Calculations on Hf3TiB8 (P6/mmm) with PET-OMAD-S (machine-learned potential) yield an elastic stiffness c44 of 224.2 GPa, a maximum phonon frequency at Γ (simulation cell) of 826.9 cm^-1, a TiB2–HfB2 mixing energy (P6/mmm endmembers as reference) of 15.24 meV per atom, a ν_VRH of 0.144, a vL (polycrystal) of 7.226 km s⁻¹ and an aggregate shear-wave velocity VS of 4.659 km s⁻¹.

Calculations on AlSb (F-43m, No. 216) with GGA-PBEsol yield an elastic stiffness c44 of 37.22 GPa, a ν_VRH of 0.270, an empirical Vickers hardness estimate of 4.405 GPa, a vL (polycrystal) of 4.675 km s⁻¹, an aggregate shear-wave velocity VS of 2.624 km s⁻¹ and a Debye temperature (elastic) of 282.5 K. In experiments on AlSb (F-43m), the C44 is 41.5 GPa (300 K), the Poisson's ratio is 0.26 (polycrystal, 298 K), the Knoop hardness is 413 kgf/mm² (zincblende, 300 K), the longitudinal speed of sound is 4.85 km/s (298 K), the transverse speed of sound is 2.84 km/s and the Debye temperature is 292 K.

With MACE-MPA-0+D3(BJ) (machine-learned potential), we obtain for LiO3Br (R3m) an elastic stiffness c44 of 4.98 GPa, a ν_VRH of 0.344, a vL (polycrystal) of 3.530 km s⁻¹, an aggregate shear-wave velocity VS of 1.721 km s⁻¹ and a Debye temperature (elastic) of 225.7 K.

With PET-OMAD-S (machine-learned potential), we obtain for Al3PAs2 (I-4m2, No. 119) an elastic stiffness c44 of 49.10 GPa, a ν_VRH of 0.279, an empirical Vickers hardness estimate of 5.656 GPa, a vL (polycrystal) of 6.093 km s⁻¹, an aggregate shear-wave velocity VS of 3.376 km s⁻¹ and a Debye temperature (elastic) of 399.3 K.

With GGA-PBEsol, we obtain for CaCN2 (R-3m, No. 166) (at 4 GPa) an elastic stiffness c44 of -1.59 GPa.

With PET-OMat-S+D3(BJ) (machine-learned potential), we obtain for In3GaSe4 (P3m1) an elastic stiffness c44 of 7.64 GPa.

Calculations on Pd6ZnBBi (P-6, No. 174) with SevenNet-l3i5 (machine-learned potential) yield an elastic stiffness c44 of 46.73 GPa and a ν_VRH of 0.449.

Calculations on CSi7 (P-4m2) with PET-OMAD-S (machine-learned potential) yield an elastic stiffness c44 of 70.48 GPa, a ν_VRH of 0.263, an empirical Vickers hardness estimate of 8.927 GPa, a vL (polycrystal) of 8.554 km s⁻¹, an aggregate shear-wave velocity VS of 4.851 km s⁻¹ and a Debye temperature (elastic) of 621.7 K.

Calculations on HfPdPb (F-43m, No. 216) with DFT-LDA yield an elastic stiffness c44 of 64.58 GPa, a ν_VRH of 0.318, a vL (polycrystal) of 4.040 km s⁻¹, an aggregate shear-wave velocity VS of 2.086 km s⁻¹ and a Debye temperature (elastic) of 252.6 K.

With GGA-PBEsol, we obtain for TaAs (I41md) an elastic stiffness c44 of 95.84 GPa, a ν_VRH of 0.278, a vL (polycrystal) of 5.108 km s⁻¹, an aggregate shear-wave velocity VS of 2.833 km s⁻¹ and a Debye temperature (elastic) of 364.8 K.

With GGA-PBEsol, we obtain for Heusler ZrNi2Sn an elastic stiffness c44 of 76.15 GPa, a ν_VRH of 0.355, a vL (polycrystal) of 5.118 km s⁻¹, an aggregate shear-wave velocity VS of 2.426 km s⁻¹ and a Debye temperature (elastic) of 328.7 K. In the lab, it shows a Debye temperature of 318 K (calorimetric, low-temperature specific heat).

Calculations on KCdBi (P4/nmm, No. 129) with PET-OMAD-S (machine-learned potential) yield an elastic stiffness c44 of 9.47 GPa, a ν_VRH of 0.263, a vL (polycrystal) of 2.426 km s⁻¹, an aggregate shear-wave velocity VS of 1.376 km s⁻¹ and a Debye temperature (elastic) of 142.2 K.